At the r²SCAN level, the V-Ru-Ir compound VRuIr2 (space group P4/mmm, tetragonal) shows a Fermi-level DOS projected onto V 3d orbitals (per eV per V atom) of 0.44, a Fermi-level DOS projected onto Ru 4d orbitals (per eV per Ru atom) of 0.90 and a Fermi-level DOS projected onto Ir 5d orbitals (per eV per Ir atom) of 0.55.
At the r²SCAN level, the scandium niobium silicide Sc2Nb3Si4 (space group Pnma, orthorhombic) shows a K0 of 155 GPa.
According to r²SCAN, the Y-Co-In compound Y6CoIn2 (space group Fm-3m, cubic) has a net spin moment of 0.2 Bohr magnetons per atom.
According to r2SCAN+rVV10, CdAs2 (space group I4122) has a Cd root mean square displacement (1D RMSD) at 0 K of 0.047 Å and an As root mean square displacement (1D RMSD) at 0 K of 0.043 Å.
According to r²SCAN, the Eu-Au-In compound EuAu5In (space group I-4m2, tetragonal) has a Fermi-level DOS including spin-orbit effects of 0.60 per eV per atom.
According to r²SCAN, the (111) face of nickel bismuth sulfide Ni3Bi2S2 (space group C2/m, monoclinic) (S termination above Ni) has an E_vac − EF of 4.5 eV.
According to WC, the calcium palladium gold phosphide CaPdAuP2 (space group I-4m2, tetragonal) has a volume of 18 Å3/atom.
According to r²SCAN, the Cu/Ir interface has an interfacial energy of 0.65 J m-2 and a W_sep of 3.437 J m-2.
According to PBEsol+DMFT at 600 K with a fixed double counting, the hafnium titanium nitride HfTi3N4 (space group Cmmm, orthorhombic) (double counting: fixed, bands: pbesol, kelvin: 600) has a magnetic-ion share of the DMFT DOS at the gap edge where that share is smaller (0 if gapless or if a wide band sets the gap) of 0.00 %.
According to PBEsol+D3(BJ), InSb3STe2Se3 (space group Cm) has a calculated bandgap energy of 0.3 eV.
According to HSEsol, cubic Mg2Ge has a TD of 466 K. When it is measured, the Debye temperature is 488 K (calorimetric, specific heat).
According to r2SCAN+rVV10, melt-quenched amorphous C60H40 (1.737 g/cm3) (remark: a learned potential made the glass; this method failed its lab check; its conductivities tend to be low) has an Allen–Feldman (AF) thermal conductivity at T = 300 K of 0.954 W/mK and a thermal diffusivity D at T = 300 K of 0.540 mm²/s.
At the rVV10 level, C6H14P4O4Te2 (space group P-1) shows a lowest zone-center optical phonon frequency (negative if imaginary) of 27.13 cm⁻¹.
At the r²SCAN level, the Cs-Rb-Au-Hg compound CsRbAu2Hg2 (space group P-3m1, trigonal) shows a Vzz(Cs) of -4.46 ×10²¹ V/m², a quadrupole asymmetry parameter for cesium of 0.00, an absolute value of the nuclear quadrupole coupling constant of cesium of 0.370 MHz, a max. NQR freq. (Cs) of 0.079 MHz, a Vzz(Rb) of -0.94 ×10²¹ V/m² and a quadrupole asymmetry parameter for rubidium of 0.00.
According to PBEsol, the Ca-Y-Pt compound CaYPt2 (space group P4/mmm, tetragonal) has a volume of 21 Å3/atom.
According to r2SCAN+rVV10 with HSE06 band edges, the CsBr (110)/MoSe2 (0001) heterointerface has a VBO (CsBr − MoSe2) of -0.957 eV and a CBO (CsBr − MoSe2) of 3.21 eV.
At the r²SCAN level, the (11-20) face of aluminum nitride AlN (AlN termination above AlN) shows an out-of-plane displacement of outer aluminum atoms (positive away from the slab centre) of -0.19 Å and an out-of-plane displacement of outer nitrogen atoms (positive away from the slab centre) of -0.02 Å.
According to r2SCAN+rVV10, RbAtF (space group I4/mmm, tetragonal) has an At–F nearest-neighbor distance of 2.65 Å and a Rb–F nearest-neighbor distance of 2.70 Å.
At the r2SCAN shifted to the HSE06 gap level, Na2TlBO3 (space group Pmmn) shows a na(589 nm) of 2.03, a real part of the refractive index for E ∥ b at 589 nm of 1.97 and a refractive index nc at 589 nm of 1.96.
According to r2SCAN with HSE06 band edges, H_{i} in MgTeO4 (space group P2/c, monoclinic) (remark: further charges may be stable) has an unpaired electron count at charge +1 of 0.00 and an unpaired electron count at charge 0 of 1.
At the r²SCAN level, LiCaP3O9 (space group P-1) shows a shear modulus of elasticity of 33.2 GPa, a Young's modulus (Y) of 83.0 GPa, a Poisson's ratio ν of 0.25, a mass density of 2.84 g cm⁻³, an incompressibility K of 49.9 GPa and a Ranganathan–Ostoja-Starzewski anisotropy index of 1.4.
According to r²SCAN, the silver palladium fluoride Ag2PdF8 (space group P2_1/c, monoclinic) has a saturation magnetic polarisation Js of 0.17 T.
According to r2SCAN+U, FeVAsO6 (space group P4_2nm, tetragonal) has an antiferromagnetic ordering temperature of 63 K, a mean-field estimate of the ordering temperature of 188 K, a Weiss temperature of -108 K, a spin-wave bandwidth of 106 meV, a largest spin-wave velocity of 5.1 km/s and a minimum spin-wave velocity of 1.5 km/s.
According to r²SCAN, BaTe3O7 (space group P2_1/c, monoclinic) has a formation energy from the elements of -1.6 eV per atom.
At the PBE0 level, Ga_{Al}–Zr_{Al} in alpha-Al2O3 (space group R-3c, rhombohedral) shows an E(+/-) - E_VBM of 6.46 eV.
According to r²SCAN, MgHgS2 (space group P3m1) (remark: signs depend on the cell's orientation) has a piezoelectric polarisation per unit strain, e15 of 0.27 C/m2, a piezoelectric polarisation per unit strain, e22 of -0.13 C/m2, a piezoelectric polarisation per unit strain, e31 of 0.28 C/m2 and a piezoelectric polarisation per unit strain, e33 of -0.51 C/m2.
At the r²SCAN level, the Zr-Co-Rh compound Zr6Co2Rh (space group Immm, orthorhombic) shows an electronic density of states at the Fermi level N(EF) of 0.77 per eV per atom.
At the r²SCAN level, S_{As} (site 3 of 3) in In4Ga4As3Sb5 (space group Pmm2, orthorhombic) (1 out of 6) (remark: doubtful) shows a substitutional energy of 0.0 eV.
According to PBEsol, MgNi4Ga3 (space group R-3m) has a formation energy from the elements of -0.4 eV per atom.
At the r2SCAN+rVV10 level, C10H5F3N4S (space group P-1) shows a stiffness matrix element C11 of 28.1 GPa, a stiffness matrix element C12 of 10.2 GPa, a stiffness matrix element C13 of 10.1 GPa, a stiffness matrix element C22 of 18.4 GPa, a stiffness matrix element C23 of 2.8 GPa and a stiffness matrix element C33 of 49.7 GPa.
According to r2SCAN+rVV10, Nb2SnS6 (space group P-3m1) has a lowest zone-center optical phonon frequency (negative if imaginary) of 25.70 cm⁻¹.
At the RPBE level, the (100) face of Ag2In8As7Te3 (space group Cm, monoclinic) shows a hydrogen adsorption energy calculated with the RPBE functional of -0.05 eV, a chlorine adsorption energy calculated with the RPBE functional of -0.20 eV and a DFT-RPBE ΔΔE_ads(H − Cl) of 0.14 eV.